Within r2SCAN+rVV10, K2ZrGeS5 (Cmc21) is found to have an energy above hull (E_hull) of 34 meV/atom, an E_coh of 4.34 eV atom⁻¹ and a mass density of 2.93 g/cm3.

Within DFT (r2SCAN), FeCo2Ir (P4/mmm) is found to have an iron 3d occupation number per atom of 6.6, a barycentre of the filled part of the Fe 3d band referenced to the Fermi energy of -3.47 eV, a cobalt 3d occupation number per atom of 7.6, a barycentre of the filled part of the Co 3d band referenced to the Fermi energy of -3.24 eV, an iridium 5d occupation number per atom of 8.1 and a barycentre of the filled part of the Ir 5d band referenced to the Fermi energy of -3.74 eV.

Sm6Bi2O7 (P-4m2) was studied in DFT (r2SCAN), where its energy width ΔE of the transparent range above the lowest plasmon resonance equals 0.76 eV, its hyperbolic window width ΔE equals 1.65 eV, its C* (CIE L*C*h) equals 30, its lightness index L* equals 41, its red–green coordinate a* equals 29 and its b* value equals -8.

SiO2 (P61) was studied in DFT (r2SCAN), where its volume equals 15 A^3/atom. In the lab, SiO2 (P3221) shows a volume of 12.54 Å³/atom (diffraction).

Within r2SCAN+SOC, Sr2GaRuO6 (C2/m) is found to have a magnetic anisotropy energy density of 0.26 MJ/m³ and an E_MCA of 0.20 meV per magnetic atom.

Ca3NdMn4O12 (Pm) was studied in DFT (r2SCAN) (remark: 4f moments left out), where its net magnetization equals 0.7 μB per atom.

Within DFT-LDA, Sn2Bi2Te4S (Cm) is found to have a volume of 32 A^3/atom.

the (110) SrCa2Ga surface (P4/mmm) (film thickness 10.6 Å) was studied in DFT (PBEsol), where its electronic density of states near the Fermi level (within about 0.2 eV) equals 0.950 states/eV per atom.

KNaCuBr4 (P21/m) was studied in r2SCAN+U+rVV10, where its energy above hull (E_hull) equals 58 meV/atom and its mass density equals 3.71 g/cm3.

Within DFT (PBEsol), La4AsPTe2 (Pmm2) (-1% biaxial strain parallel to (001)) is found to have an electronic density of states near the Fermi level (within about 0.2 eV) of 0.356 states/eV per atom, a strain energy of 2.267 meV/atom and a mean in-plane stress σ∥ (positive = tensile) of -1.261 GPa.

Within DFT (r2SCAN), Mn2CoNi2PtAl2 (P-4m2) is found to have a N(EF) including spin-orbit coupling of 0.27 per eV per atom and an E_coh with spin-orbit coupling of 4.67 eV atom⁻¹.

Cu7Ag (R-3m) was studied in DFT (r2SCAN), where its volume equals 12 A^3/atom.